First-principles data

1. RbFeO2 in Fd-3m: r2SCAN+U volumetric mass density 3.78 g/cc
2. In2AlPSb2 in I-4m2: PET-OMat-S (machine-learned potential) softest optical mode frequency at q = 0 (negative if unstable) 46.36 cm^-1, mean phonon thermal conductivity κph at a temperature of 300 K 14.35 W/m·K, lattice thermal conductivity perpendicular to the c axis at 300 K 16.13 W/m·K, directionally averaged lattice thermal conductivity at 300 K without isotope scattering 14.46 W/m·K
3. hexagonal YIr3B2 (yttrium iridium boride) in P6/mmm, #191, (10-10)-oriented surface: r2SCAN meta-GGA surface energy σ 2.32 J/m²
4. cubic sodium hexafluoroantimonate in Fm-3m, #225, under an applied pressure of 2.5 GPa: DFT (PBEsol) softest optical mode frequency at q = 0 (negative if unstable) -65.94 cm^-1
5. orthorhombic europium oxyhydroxide in Pmn2_1, #31: r2SCAN+rVV10 volumetric mass density 6.68 g/cc, signed distance to the hull of all other phases (positive above) 26 meV per atom, cohesive energy per atom 5.05 eV/atom
6. trigonal KBaTa2S6 (potassium barium tantalum sulfide) in P-3m1, #164: r2SCAN meta-GGA average volume per atom 24.4 A^3/atom
7. tetragonal CdFe2S4 (cadmium iron sulfide) in P-42_1m, #113: r2SCAN meta-GGA magnetization allowing for noncollinear spins 0.00 T, m_net per magnetic atom (spins free to rotate) 0.00 μ_B
8. Sn3BrF5 in P21/c: HSE06 hybrid DFT calculated band gap Eg 3.96 eV
9. tetragonal K2HgO2 (potassium mercury oxide) in I4/mmm, #139: DFT (PBEsol) volumetric mass density 4.885 g/cc, avg. NN distance rNN 2.239 Å, lattice parameter along the a axis 3.892 Å, c-axis lattice parameter 13.95 Å, ⟨d⟩ from the K site to its 5 NNs 2.749 Å [observed: a = 3.92, c = 13.974 Å (diffraction)]
10. tetragonal intermetallic ThZrBi in I4/mmm, #139: r2SCAN+rVV10 magnetic moment per atom 0.00 Bohr magnetons per atom
11. 1T-TaS2 in P-3m1, wavelength: 1550, thickness: 10: r2SCAN, from the optical spectrum Drude plasma energy ħω_p 4.74 eV [observed: TaS2 (P63/mmc): plasma energy = 2.98 eV (roughly, in the basal plane, from the integrated optical conductivity, on a single crystal)]
12. cubic LiLu4AlSe8 (lithium lutetium aluminum selenide) in F-43m, #216: DFT (PBEsol) hole conductivity effective mass (directional harmonic mean) 0.390 m₀